Crystal & Space group & System & Theory & Remark & Result & experiment \\
\hline
Sr2Bi2O2S3 & C2/m & interstitial H (H_i), under the most favorable growth conditions for the defect & r2SCAN with HSE06 band edges & - & formation energy with Fermi level at valence band top (charge +1) -0.19 eV; formation energy with Fermi level at valence band top (charge 0) 1.88 eV; formation energy with Fermi level at valence band top (charge -1) 3.20 eV & - \\
LaV(PO4)2 & C2/m & - & r2SCAN+U & - & distance to the next valence band of its spin 0.02 eV & - \\
Sc3TiP4 & Cmmm & - & r2SCAN & - & absorption of a small sphere in water (400 to 700 nm) 13 μm²/μm³; absorption of a small sphere in water (700 to 1350 nm) 7.4 μm²/μm³ & - \\
Ca4RhCu3 & Pmm2 & - & r2SCAN & - & elastic constant (C11) 61.7 GPa; elastic constant (C12) 31.0 GPa; elastic constant (C13) 30.8 GPa; elastic constant (C22) 74.6 GPa; elastic constant (C23) 34.6 GPa; elastic constant (C33) 62.2 GPa & - \\
cubic LaSe(100)/cubic ZrO2(111) interface & - & - & r2SCAN+rVV10 & this method failed a lab check: work of separation & work of separation 0.80 J/m² & - \\
ordered Sr0.5Ca0.5O2 & P2/c & - & SevenNet-0 (machine-learned potential) & - & lowest optical phonon at the zone centre (negative if imaginary) 94.93 cm⁻¹ & - \\
Ga2O3 (gallium oxide) & C2/m & diffusion of the F_O-v_O complex, β-phase, q=+1 & r2SCAN & - & migration barrier (along [0 1 0]) 3.37 eV; top of the highest hop in which the guest moves 3.25 eV; upper bound on the migration barrier (within the (2 0 1) plane) 3.84 eV; upper bound on the migration barrier (in all three dimensions) 3.94 eV & - \\
Ba5(BO3)3(CN) & C2221 & - & HSE06 & - & computed band gap 5.07 eV & - \\
ordered BaIn0.75Ga0.25Bi & P3m1 & - & PBEsol & - & hole mass (harmonic mean over directions) 0.373 m_e; energy of mixing from BaGaBi and BaInBi in the P3m1 structure 2.985 meV/atom & - \\
C2N2Se & Cmce & at 8 gigapascals & LDA & - & volume 14.1 Å³/atom & C2N2Se (Pbca) at ambient pressure: volume = 20.38 Å³/atom (diffraction) \\
Y4In5 & P63/mcm & - & r2SCAN & - & volume 26.6 Å³/atom & - \\
BP (boron phosphide) & R-3m & - & r2SCAN & - & energy above hull 107 meV/atom; cohesive energy 5.17 eV/atom; density 2.96 g/cm³ & BP (F-43m): density = 2.9 g/cm³; BP (zincblende, F-43m): cohesive energy = 5.2 eV per atom \\
Fe5CuAl6 & Cmmm & - & r2SCAN & - & mean Bader charge (Fe) -1.08 e; mean Bader charge (Cu) -1.06 e; mean Bader charge (Al) 1.08 e & - \\
polar orthorhombic hafnium oxide & Pca21 & Mg-Ta pair (MgHf–TaHf) & HSE06 & some electrons of Mg_Hf–Ta_Hf(-5) may be the host's own; Mg_Hf–Ta_Hf(-5) may not be converged & transition level above valence band (-2/-5) 5.55 eV; transition level below conduction band (-2/-5) 0.54 eV & - \\
ordered Na0.5Li0.5CuCl2 & I-42m & - & HSE06 & - & computed least direct gap 3.51 eV; computed band gap with spin-orbit coupling 3.43 eV & - \\
La3Ir2B2N3 & I4/mmm & - & PBEsol + SOC & - & plasma energy 2.8 eV; root mean square Fermi speed 0.43 ×10⁶ m/s; states of both spins at Fermi level 0.24 per eV per atom; electron phonon coupling lambda 0.36; transport electron phonon coupling 0.34; phonon energy below which half of the transport coupling lies 22 meV & - \\